Computed values

compound  symmetry  system  theory  remark  result  observed
Sc12ZnIn3  P4/mmm  -  r2SCAN  -  average Bader volume of Sc 16.4 Å³; average Bader volume of Zn 34.5 Å³; average Bader volume of In 40.2 Å³  -
Ti5ZnBi2  I4/mcm  -  r2SCAN  -  occupation n_6p per Bi atom 3.8; occupied Bi 6p band centre relative to E_F -3.70 eV  -
Cs2RbInSb2  Ibam  121Sb Mössbauer spectrum  r²SCAN+rVV10  -  Sb isomer shift δ (vs. InSb) 0.39 mm/s; Sb quadrupole interaction eQV_zz 11.54 mm/s; V_zz at the Sb nucleus -26.3 ×10²¹ V/m²; EFG asymmetry parameter η at the Sb site 0.17  -
MgHN  Ama2  -  PET-MAD-S 1.6 (machine-learned potential)  -  volume 9.5 A^3/atom  MgHN (P6/m): volume = 11.87 Å³/atom (300 K, diffraction)
CsUTeO6  Imma  -  HSE06  -  calculated smallest valence-to-conduction band separation at the same k-point 2.86 eV  -
BaRhAl4Si2  P4/mmm  -  r2SCAN  -  PDOS(E_F) of barium 5d orbitals per eV per atom of Ba 0.18; PDOS(E_F) of rhodium 4d orbitals per eV per atom of Rh 0.13; PDOS(E_F) of aluminum 3p orbitals per eV per atom of Al 0.23; PDOS(E_F) of silicon 3p orbitals per eV per atom of Si 0.19  -
HfCo2Ni  P4/mmm  -  r2SCAN  -  ω_p 3.97 eV; root-mean-square Fermi velocity 3.71 ×10⁵ m/s; ρ_0λ product 14.2 ×10⁻¹⁶ Ω m²; minimum plasma frequency 3.92 eV; maximum Drude plasma frequency 4.05 eV; ρ_0λ along the best axis 12.6 ×10⁻¹⁶ Ω m²  -
Cu2Au2Si  Fmm2  -  HSE06  -  calculated E_gap 0.00 eV  -
Cd2GeBr6  P-31m  -  HSE06  -  calculated E_g (1L) 4.01 eV  -
SrZnF5  C2/c  -  r2SCAN  -  ΔH_f -2.88 eV per atom  -
cubic Ag2MoO4  -  -  r²SCANh  without LO-TO splitting  highest phonon wavenumber at q = 0 (without LO–TO splitting) 897 cm^-1  highest zone-centre phonon = 872 cm⁻¹ (powder, 295 K, micro-Raman)
TiNiAs  P63/mmc  -  PBEsol  -  DOS near E_F (about ±0.2 eV) 0.780 states/eV per atom  -
CrRhF6  P-31c  -  r2SCAN  -  ΔH_f -2.42 eV per atom  -
Sc2Ge2O7  Fd-3m  -  r2SCAN  has imaginary modes; without LO-TO splitting  highest phonon wavenumber at q = 0 (without LO–TO splitting) 841 cm^-1  -
C9H10AgClN6O4  P-1  -  r²SCAN+rVV10  -  energy above the convex hull 532 meV per atom; crystal binding energy relative to isolated atoms 4.44 eV per atom; ρ_calc 2.00 g/cm3  -
In3BN3P  P3m1  (11-20) biaxial strain, ε = +1%  PBEsol  -  frequency of the lowest Γ-point optical mode (negative values denote imaginary frequencies) 58.22 cm^-1  -